orthorhombic In2Ag3Mg3 (space group No. 59) / r2SCAN meta-GGA / V/N: 19.5 Å³ per atom
NaMnBrF2 (space group P21/m) / r²SCAN+U / calculated bandgap: 4.14 eV
B2 RuV (space group No. 221) / r2SCAN meta-GGA / a-axis lattice constant: 2.990 Å / density: 9.441 g/cm^3 / mean NN distance: 2.590 Å; vs expt.: a = 3.003 Å (polycrystal, X-ray diffraction)
monoclinic InCdAgSe3 (space group No. 8) / r²SCAN+rVV10 / V/N: 27.9 Å³ per atom
monoclinic C9H4Br3N (space group No. 14) / r²SCAN+rVV10 / formation energy per atom: 0.08 eV per atom
rhombohedral PdZnSr3O6 (space group No. 167), Zn_Pd, in the growth environment that most promotes this defect / r²SCAN with HSE06 band edges / defect formation energy at the valence band maximum (q = -2): 5.24 eV
Zn2TeO5 (space group C2/c) / r2SCAN meta-GGA / effective hole mass mh parallel to [101]: 1.4 m₀ / hole effective mass along the b axis: 11 m₀ / effective hole mass 20° away from the [10−1] direction: 14 m₀
Al5P3As2, (010) film, about 8 Å thick ({110} on the underlying cubic axes), with Sb for the outermost As / HSE06 hybrid DFT / VBM depth below vacuum: 5.87 eV
Cd5OS4 (space group I-4m2), interstitial S, in the growth that favours it most / r²SCAN with HSE06 band edges / defect formation energy at the valence band maximum (q = +2): 0.35 eV / defect formation energy at the valence band maximum (q = +1): 0.69 eV / defect formation energy at the valence band maximum (q = 0): 1.70 eV
AgMnO3 (space group P-1) / r²SCAN+U / magnetic moment on the silver atom: -0.39 Bohr magnetons / magnetic moment on the manganese atom: 2.58 Bohr magnetons
FeCl2 (space group C2/m) / r²SCAN+U+rVV10 / calculated band gap energy Eg of the free-standing monolayer: 2.60 eV / calculated single-layer minimum direct Eg (same spin channel): 2.65 eV
monoclinic ZnIr2Mg8 (space group No. 12) / r2SCAN meta-GGA / Ir 5d projected DOS at the Fermi level (states/eV per Ir atom): 0.21 / Zn 3d projected DOS at the Fermi level (states/eV per Zn atom): 0.003
rhombohedral ZrAg6F12 (space group No. 148) / r2SCAN meta-GGA / V/N: 15.3 Å³ per atom
trigonal Al2CS (space group No. 164), temperature: 300 / Boltzmann equation in PET-MAD, on a structure that the potential relaxed and DFT didn't / mean LTC at 300 K (phonon Boltzmann equation, machine-learned force field): 71.22 W m⁻¹ K⁻¹ / Tr(κL)/3 of the isotope-pure crystal at 300 K from the phonon Boltzmann equation with an ML interatomic potential: 72.19 W m⁻¹ K⁻¹ / phonon ⟨Γ/ω⟩ at 300 K (MLIP, BTE): 0.55 % / coherence fraction κC/κL at 300 K (MLIP, BTE): 0.13 % / τ_4ph⁻¹/τ_tot⁻¹ for heat-carrying phonons at T = 300 K (machine-learned potential, Boltzmann equation): 3.1 % / Λ50 at 300 K (phonon BTE, MLIP): 290.2 nm
monoclinic ZnCu2SiSTe3 (space group No. 8) / rMS-RPBEl / hole conductivity effective mass (directional harmonic mean): 0.237 m₀
tetragonal AgSc2La (space group No. 99) / r2SCAN meta-GGA / slope of ln(magnetic moment) vs. ln(volume): -0.15 / bulk modulus B: 52.6 GPa
tetragonal Pt4CaSb2 (space group No. 136) / r2SCAN meta-GGA / absorption cross section per unit volume of a small sphere in water from 400 to 700 nm: 20 μm²/μm³ / absorption cross section per unit volume of a small sphere in water from 700 to 1350 nm: 5.7 μm²/μm³
LaNiIn5 (space group P4/mmm) / r2SCAN meta-GGA / elastic stiffness C11: 117 GPa / elastic stiffness C12: 40.3 GPa / elastic stiffness C13: 40.6 GPa / elastic stiffness C33: 117 GPa / elastic stiffness C44: 21.3 GPa / elastic stiffness C66: 42.9 GPa
rhombohedral LuOCl (space group No. 166) / r²SCAN+rVV10 / energy above the hull (EAH): 0.0 meV atom⁻¹ / atomisation energy per atom: 6.37 eV per atom / density: 6.93 g/cm^3
triclinic C12H12Br4CuN2 (space group No. 2), (100) in-plane biaxial strain of +1.6%, no out-of-plane cell relaxation / r²SCAN+D3(BJ) / mean NN distance: 1.315 Å / distance from copper to the closest atom in its first coordination shell: 2.425 Å / distance from Cu to its farthest first-shell neighbor: 2.460 Å
monoclinic Nb2ZrZnO8 (space group No. 3), mobile electrons / HSE06 + spin-orbit coupling / peak thermoelectric power factor per relaxation time at 300 K: 14 ×10¹⁰ W/(m K² s) / peak thermoelectric power factor per relaxation time at 600 K: 25 ×10¹⁰ W/(m K² s) / peak thermoelectric power factor per relaxation time at 900 K: 29 ×10¹⁰ W/(m K² s)
CuAlAt4 (space group I-4) / r²SCAN+rVV10 / average Cu Bader charge: 0.28 e / average Al Bader charge: 2.00 e / average At Bader charge: -0.57 e
tetragonal Co2Rh2Y4BC (space group No. 139), -1.5% uniaxial strain parallel to [001] / r2SCAN meta-GGA / magnetization M: 0.21 μ_B/atom
cubic NpTbRb2O6 (space group No. 225) / r2SCAN meta-GGA (remark: 4f levels left out) / calculated direct band gap: 1.40 eV / calculated band gap with SOC: 1.02 eV / calculated smallest same-k valence-to-conduction gap with SOC: 1.04 eV
tetragonal InCo4Ge6 (space group No. 121) / r2SCAN meta-GGA / number of 4s electrons per germanium atom in filled states: 1.5 / occupied Ge 4s band centre relative to EF: -9.12 eV / number of 4p electrons per germanium atom in filled states: 2.7 / occupied Ge 4p band centre relative to EF: -4.29 eV
tetragonal Ti2Y2KO5S2 (space group No. 123) / r2SCAN meta-GGA / mean-field ordering temperature: 596 K / Curie–Weiss temperature: 596 K / width of the magnon spectrum: 1190 meV
Na3Bi2PuTe6 (space group C2/m) / r²SCAN+rVV10 / hole effective mass along the b axis: 7.3 m₀ / effective hole mass 11° away from the [10−1] direction: 9.2 m₀ / effective hole mass 10° away from the [101] direction: 13 m₀
AlSi4C4N (space group R3m) / r²SCAN with the gap of HSE06, with independent particles / maximum principal long-wavelength index of refraction: 2.43 / effective single-oscillator energy: 8.5 eV
hexagonal Be5Hf (space group No. 191) / r²SCAN + spin-orbit coupling (remark: The undoped crystal's own electrons and holes change the coefficient by 10 μV/K or more up to 10²¹ per cm³ at 300 K, up to 10²¹ at 600 K and up to 10²¹ at 900 K, and the second set's often at heavier doping and lower temperature too. Those values hang on the overlap, and on giving electrons and holes the same relaxation time. HSE06 gives these bands no gap) / intrinsic charge-carrier density (ni, 300 K): 2.1e+21 cm⁻³ / intrinsic charge-carrier density (ni, 600 K): 2.2e+21 cm⁻³ / intrinsic charge-carrier density (ni, 900 K): 2.3e+21 cm⁻³
trigonal Cu3LaSb2 (space group No. 164) / r²SCAN+rVV10 / magnetization M: 0.00 μ_B/atom
triclinic V2Sr2O7(001) slab (space group No. 2), O-terminated, with O and SrO beneath, from the bulk band edges / HSE06 hybrid DFT / E_vac − E_CBM: 2.90 eV
La2YRh9 (space group R-3m) / r2SCAN meta-GGA / Drude plasma energy ħΩ_p: 3.71 eV / root mean square (RMS) electron velocity on the Fermi surface: 3.05 ×10⁵ m/s / resistivity–mean free path product (ρλ): 11.9 ×10⁻¹⁶ Ω m² / lowest plasma frequency ωp: 3.13 eV / maximum Drude plasma frequency: 3.96 eV / product of bulk resistivity and mean free path (ρ0λ) along the optimal axis: 11.0 ×10⁻¹⁶ Ω m²